Measured properties

HgCr2S4 (normal cubic spinel, Fd-3m, 56 atoms per cell, 300 K, powder XRD) | experimental | unit cell volume 1078 Å³
Sr(GaRh)2 (Fddd, Z = 8, X-ray diffraction) | experimental | unit cell volume 809.7 Å³
ErTlS2 (R-3m, hexagonal axes, 12 atoms per cell, diffraction) | experimental | unit cell volume 305.2 Å³
K2Zr2NiH12O6F12 (P21/c, 70 atoms per cell, 296 K, diffraction) | experimental | unit cell volume 777.8 Å³
GeTe (rhombohedral distorted rocksalt, R3m, hexagonal axes, 6 atoms per cell, 309 K, hexagonal setting, neutron powder diffraction) | experimental | unit cell volume 160.3 Å³
InSb3F18 (P-3c1, 44 atoms per cell, 200 K, diffraction) | experimental | unit cell volume 626.9 Å³
Nb3As (Ti3P type, P42/n, Z = 8) | experimental | unit cell volume 549.5 Å³
Bi4I2O5 (P21, 44 atoms per cell, diffraction) | experimental | unit cell volume 945.1 Å³
Lu4Ge6Rh7 (Im-3m, Z = 2, diffraction) | experimental | unit cell volume 560.3 Å³
C6H9O4F (P212121, 80 atoms per cell, 150 K, diffraction) | experimental | unit cell volume 718.7 Å³
RbCuC2 (P4/mmm, Z = 1, 10 K, time-of-flight neutron powder diffraction) | experimental | unit cell volume 96.87 Å³
Ni (fcc, Fm-3m, 4 atoms per cell) | experimental | unit cell volume 43.95 Å³
Na4Zr2Si3O12 (R3c, hexagonal axes, 126 atoms per cell, diffraction) | experimental | unit cell volume 1623 Å³
Ba2CaReO6 (Fm-3m, 40 atoms per cell, 295 K) | experimental | unit cell volume 586.6 Å³
GaPH11C2N2O3F3 (P212121, 92 atoms per cell, 298 K, diffraction) | experimental | unit cell volume 777 Å³
Ag5Sr (D2d, P6/mmm, Z = 1) | experimental | unit cell volume 129.1 Å³
C8H12O3 (P-1, 46 atoms per cell, 295 K, diffraction) | experimental | unit cell volume 418.3 Å³
Pt (fcc, Fm-3m, 4 atoms per cell) | experimental | unit cell volume 60.51 Å³
Rb2MoO4 (C2/m, Z = 4, diffraction) | experimental | unit cell volume 566.8 Å³
MnSi (B20 cubic, P213, 8 atoms per cell, 300 K) | experimental | unit cell volume 94.57 Å³
Eu5In2Sb6 (orthorhombic Zintl phase, Pbam, 26 atoms per cell, Pbam setting) | experimental | unit cell volume 843.7 Å³
Y2Ti2S2O5 (I4/mmm, Z = 2, powder diffraction) | experimental | unit cell volume 324.1 Å³
Ba2FeSbO6 (3C ordered perovskite, Fm-3m, 40 atoms per cell, high-pressure phase made at 65 kbar and 1000 C) | experimental | unit cell volume 529.5 Å³
P3H11N4O9 (P-1, Z = 2, diffraction) | experimental | unit cell volume 517.4 Å³
TlInS2 (P63/mmc, Z = 2, X-ray diffraction) | experimental | unit cell volume 189 Å³
PbFe12O19 (M-type hexagonal, P63/mmc, Z = 2) | experimental | unit cell volume 694.9 Å³
Bi3Fe5O12 (garnet, Ia-3d, Z = 8) | experimental | unit cell volume 2011 Å³
Na5YMo4O16 (I41/a, 104 atoms per cell, 293 K, diffraction) | experimental | unit cell volume 1480 Å³
RbNaS (P4/nmm, 6 atoms per cell, diffraction) | experimental | unit cell volume 166.7 Å³
CdSnF6 (R-3, hexagonal axes, Z = 3, diffraction) | experimental | unit cell volume 361.4 Å³
KGa2NiP3H4O14 (C2/c, Z = 4, 150 K, diffraction) | experimental | unit cell volume 1128 Å³
Li2Ni3P4O14 (P21/c, 46 atoms per cell, 298 K, diffraction) | experimental | unit cell volume 487.1 Å³